CoLaO6Po (P312) by PBEsol -> stiffness matrix element C33 169.9 GPa, stiffness matrix element C44 56.79 GPa, Poisson's ratio ν_H in the Hill approximation 0.332, longitudinal wave velocity of the polycrystalline aggregate 5.537 km s⁻¹, polycrystalline transverse sound velocity 2.776 km s⁻¹, Debye temperature Θ_D from the average sound velocity 389.4 K
alpha-NbO2 by r²SCAN+rVV10 -> stiffness matrix element C33 401 GPa, stiffness matrix element C44 91.0 GPa, stiffness matrix element C66 51.7 GPa; vs measured: C33 = 388 GPa (single crystal, 293 K), C44 = 94 GPa (295 K, ultrasonic velocities), C66 = 57 GPa (low-temperature phase (distorted rutile), at low temperature)
LaO9Sr3Y3 (R3) by PBEsol -> stiffness matrix element C33 205.5 GPa, stiffness matrix element C44 14.60 GPa, Poisson's ratio ν_H in the Hill approximation 0.374, longitudinal wave velocity of the polycrystalline aggregate 5.493 km s⁻¹, polycrystalline transverse sound velocity 2.464 km s⁻¹, Debye temperature Θ_D from the average sound velocity 325.6 K
Au8Pt (I4/mmm) by r2SCAN -> stiffness matrix element C33 180.2 GPa, stiffness matrix element C44 37.53 GPa, Poisson's ratio ν_H in the Hill approximation 0.433, longitudinal wave velocity of the polycrystalline aggregate 3.221 km s⁻¹, polycrystalline transverse sound velocity 1.110 km s⁻¹, Debye temperature Θ_D from the average sound velocity 145.5 K
CdSe (R3m) by N12 -> stiffness matrix element C33 81.43 GPa, stiffness matrix element C44 12.55 GPa, Poisson's ratio ν_H in the Hill approximation 0.352, longitudinal wave velocity of the polycrystalline aggregate 3.534 km s⁻¹, polycrystalline transverse sound velocity 1.690 km s⁻¹, Debye temperature Θ_D from the average sound velocity 185.3 K; vs measured: CdSe (P63mc): Poisson's ratio = 0.37, longitudinal speed of sound = 3.63 km/s, transverse speed of sound = 1.622 km/s (polycrystal, 295 K, ultrasonic pulse-echo), Debye temperature = 180 K
wurtzite BeO by r2SCAN -> stiffness matrix element C33 491 GPa, stiffness matrix element C44 147 GPa; vs measured: C33 = 491.6 GPa (single crystal, 300 K), C44 = 152 GPa (wurtzite (bromellite))
cubic O3SrTi by HSEsol -> stiffness matrix element C33 384 GPa, stiffness matrix element C44 130 GPa, stiffness matrix element C66 130 GPa; vs measured: C44 = 121.5 GPa (single crystal, 300 K)
S5Sn3Te (P31m) by r²SCAN+D3(BJ) -> stiffness matrix element C33 24.91 GPa, stiffness matrix element C44 8.69 GPa, Poisson's ratio ν_H in the Hill approximation 0.241